Task: estimate the DFT-r2SCAN result for LuBi3O6 in R-3.
Answer: volume per atom 17 Å³ per atom

Task: estimate the DFT-r2SCAN result for Ag2CuTe2S6 in C2/m.
Answer: volume per atom 21 Å³ per atom

Task: estimate the DFT-r2SCAN result for Nb2SiO5 in P-1.
Answer: volume per atom 12 Å³ per atom

Q: What does DFT-PBEsol give for TiS in P63/mmc?
A: The volume per atom is 14 Å³ per atom.
Experiment gives TiS (P63/mmc) a volume of 15.18 Å³/atom (diffraction).

Q: What does DFT-PBEsol give for FeNiAu2 in P4mm?
A: The volume per atom is 14 Å³ per atom.

Q: What does DFT-HSE06 give for K2NiF4-type calcium orthosilicate in I4/mmm?
A: The volume per atom is 11 Å³ per atom.
When Ca2SiO4 (P21/c) is measured, the volume is 12.24 Å³/atom (diffraction).

Q: What does PET-OMAD-S (machine-learned potential) give for B2NP in I-42d (-1% uniaxial strain along [100])?
A: The volume per atom is 8 Å³ per atom.

Task: estimate the DFT-r2SCAN result for Sr2IrCd in Cm.
Answer: volume per atom 36 Å³ per atom

Q: What does r²SCANh give for CsRbK2Ge9 in I4mm?
A: The volume per atom is 33 Å³ per atom.

Task: estimate the r²SCAN+rVV10 result for monochlorogermane (GeH3Cl) in Cmc21.
Answer: volume per atom 16 Å³ per atom

Q: What does r²SCAN+rVV10 give for ZnIn2SnSb4 in I-42m?
A: The volume per atom is 33 Å³ per atom.

Q: What does PET-OMat-S (machine-learned potential) give for Ru5Ni in P-6m2?
A: The volume per atom is 13 Å³ per atom.

Task: estimate the PBEsol+D3(BJ) result for CuSnBi in F-43m.
Answer: volume per atom 23 Å³ per atom

Task: estimate the PET-OMat-S (machine-learned potential) result for manganese aluminum (MnAl) in P4/mmm (-1.5% uniaxial strain along [110]).
Answer: volume per atom 13 Å³ per atom

Task: estimate the r²SCAN+rVV10 result for Na2C6O4Br2·4H2O in P-1.
Answer: volume per atom 11 Å³ per atom
Measurements on it find a volume of 11.65 Å³/atom (293 K, diffraction).

Task: estimate the r²SCAN+U result for NiMn2O6 in P-31m.
Answer: volume per atom 9 Å³ per atom

Task: estimate the DFT-r2SCAN result for V2MoRu in P4/mmm.
Answer: volume per atom 14 Å³ per atom

Q: What does DFT-r2SCAN give for Nb2CuAl3 in R-3m?
A: The volume per atom is 15 Å³ per atom.

Task: estimate the HSE06+D3 result for silver indium ditelluride chalcopyrite.
Answer: volume per atom 32 Å³ per atom
Experiment gives it a volume of 33.02 Å³/atom (diffraction).

Task: estimate the DFT-r2SCAN result for Rb2UO2Cl4·2H2O in P-1.
Answer: volume per atom 20 Å³ per atom

Q: What does rSCAN give for TiAuAg2 in I4/mmm (remark: doubtful: it relaxed to a cell whose proportions differ from the given one's by over 8%)?
A: The volume per atom is 17 Å³ per atom.

Q: What does DFT-r2SCAN give for In4Sb3P in P-43m?
A: The volume per atom is 33 Å³ per atom.

Task: estimate the DFT-PBEsol result for TlInCd2F4Cl2 in I4mm (at 1 GPa).
Answer: volume per atom 20 Å³ per atom

Task: estimate the MACE-MPA-0+D3(BJ) (machine-learned potential) result for Ba2CuAgCd2S5 in Cm (+1.5% biaxial strain in the (001) plane).
Answer: volume per atom 24 Å³ per atom

Task: estimate the DFT-r2SCAN result for BiCr2O5 in P21/c.
Answer: volume per atom 12 Å³ per atom

Task: estimate the DFT-r2SCAN result for La3Ni4As4 in Immm.
Answer: volume per atom 19 Å³ per atom

Task: estimate the DFT-r2SCAN result for AuGe2O3(BO3) in P31m.
Answer: volume per atom 12 Å³ per atom

Q: What does r²SCAN+rVV10 give for AlSnS2 in P3m1?
A: The volume per atom is 21 Å³ per atom.

Task: estimate the r²SCAN+U result for Cu3Mn(PO4)4 in Pm.
Answer: volume per atom 12 Å³ per atom

Q: What does DFT-r2SCAN give for Pd2Se in Pnma?
A: The volume per atom is 17 Å³ per atom.

Q: What does r²SCAN+rVV10 give for KTeF5 in Pbcm?
A: The volume per atom is 16 Å³ per atom.
In experiments on it, the volume is 17.48 Å³/atom (diffraction).

Task: estimate the PET-OMat-S (machine-learned potential) result for Sb2NiCS2 in Cm (remark: doubtful).
Answer: volume per atom 19 Å³ per atom